Crystal; Symmetry; Case; Theory; Remark; Result; expt.
IrPtAl2; P4/mmm; -; r2SCAN meta-GGA; -; size of the spin moment per iridium atom with spin-orbit interaction included 0.22 μ_B; -
rock-salt InP; -; -0.5% isotropic strain within the (110) plane; r2SCAN meta-GGA; without LO-TO splitting; highest optical phonon frequency at Γ 170 1/cm; InP (F-43m): highest zone-centre phonon = 304 cm⁻¹ (at room temperature, by Raman scattering, on a single crystal)
Ge19P4Br4; P-43n; -; r2SCAN meta-GGA; -; formation energy per atom -0.21 eV/atom; -
U2ScNa3S6; C2/m; -; HSE06 hybrid DFT; -; calculated minimum vertical gap between the valence and conduction bands 0.59 eV; -
NaOH·H2O; Pbca; -; r²SCAN+rVV10; -; electron band mass 0.50 mₑ; -
WNbS5; Pm; -; r²SCAN+rVV10; -; "ρ 5.15 g/cm^3; ΔE vs. competing phases 56 meV atom⁻¹; cohesion energy 5.26 eV/atom; Fermi-level density of states 0.15 per eV per atom"; -
AgEuSb; P63/mmc; -; r²SCAN+rVV10; -; "ω_p 1.53 eV; root mean square (RMS) electron velocity on the Fermi surface 3.99 ×10⁵ m/s; resistivity–mean free path product (ρλ) 91.7 ×10⁻¹⁶ Ω m²; lowest Drude plasma frequency 0.96 eV; ħω_p (max) 1.74 eV; ρ_0λ along the best axis 75.0 ×10⁻¹⁶ Ω m²"; -
TlInB2O6; R-3; -3% biaxial strain in the (11-20) plane, other dimensions held; PET-OMAD-S (machine-learned potential); -; "energy relative to the unstrained structure 21.31 meV atom⁻¹; mean in-plane stress σ_∥ (positive = tensile) -11.12 GPa"; -
CuSr2O3; Immm; T = 600 K; r2SCAN meta-GGA; -; "lattice thermal conductivity 4.3 W m⁻¹ K⁻¹; isotopically pure κ_ph 4.3 W m⁻¹ K⁻¹; κ_L at 100 nm grain size 3.3 W m⁻¹ K⁻¹; thermal diffusivity of the lattice 1.6 mm²/s; heat capacity at constant volume (C_v) 2.75 MJ/(m³ K); C_v-weighted anharmonic phonon linewidth as % of frequency 5.2"; -
SrMo(PO4)2; P-1; -; r²SCAN+U; -; Weiss temperature θ_W -25 K; -
Bi3Y4; I-43d; -; r2SCAN meta-GGA; -; mean Y spin magnetic moment including the spin polarization it induces 0.73 μ_B; -
MnPd3O6; Cmmm; -; r²SCAN+U; -; largest local spin moment inside an integration sphere 4.20 μ_B; -
CdTl4I6; P4/mnc; -; r²SCAN+rVV10 and r²SCAN; -; "electron Fröhlich parameter α_e 2.31; electron polaron binding energy 27 meV; polaron mass for electrons 0.51 mₑ; hole Fröhlich coupling constant 3.16; binding energy of the hole polaron 38 meV; polaron-renormalized hole effective mass 1.2 mₑ"; -
ZrGe(010) grown on SrSb2O6(10-11); -; -; r²SCAN+rVV10; this method failed a lab check: work of separation; ideal work of separation 2.46 J m⁻²; -
NpSc2FeO8; Cmmm; -; r²SCAN+U; -; "mean-field transition temperature T_MF 27 K; Weiss temperature θ_W -5.0 K"; -
Rh9Y4Si5; R-3m; -; r2SCAN meta-GGA; -; "Bader volume averaged over Y sites 14.8 Å3; Bader volume averaged over Rh sites 19.2 Å3; Bader volume averaged over Si sites 12.1 Å3"; -
VRuPd; Cmc21; -; r2SCAN meta-GGA; -; "reflectivity (450 nm) 63 %; reflectivity (550 nm) 63 %; reflectivity (633 nm) 65 %; reflectivity (650 nm) 65 %"; -
Cu2BaP2; P4/nmm; -; DFT (PBEsol); -; lowest optical-branch frequency at the BZ center (negative for an imaginary mode) 77.47 1/cm; -
Am3FeO6; Cmc21; -; r²SCAN+U; -; "conduction-band density-of-states effective mass 13 mₑ; N_C (300 K) 1.2e+21 cm^-3; CB1–CB2 separation within the CBM spin channel 0.00 eV; absolute energy difference between the majority- and minority-spin conduction band edges 1.69 eV; hole effective mass m_h* 2.7 mₑ; valence-band density-of-states effective mass 1.6 mₑ"; -
Ga2Zn2Ir3; R-3m; -; r2SCAN meta-GGA; -; "principal component of the electric field gradient at the zinc site -4.28 ×10²¹ V/m²; EFG asymmetry (Zn) 0.00; abs(C_Q) for Zn 12.6 MHz; highest Zn NQR frequency 3.79 MHz; principal component of the electric field gradient at the gallium site 7.94 ×10²¹ V/m²; EFG asymmetry (Ga) 0.00"; -
V2BaF6; P-31m; -; r²SCAN+U; -; "average Bader charge of Ba 1.76 e; average Bader charge of V 1.61 e; average Bader charge of F -0.83 e"; -
Au4TiMg3; Pmmm; -; r2SCAN meta-GGA; -; mean atomic volume 17.4 Å³ per atom; -
CoSr3O5; I4/mcm; -; HSE06 hybrid DFT; -; "maximum magnitude of the atomic-sphere moment μ(Co) 3.04 μ_B; maximum magnitude of the atomic-sphere moment μ(O) 0.37 μ_B"; -
WSTe; -; isolated sheet; HISS; -; CBM depth below vacuum 3.70 eV; -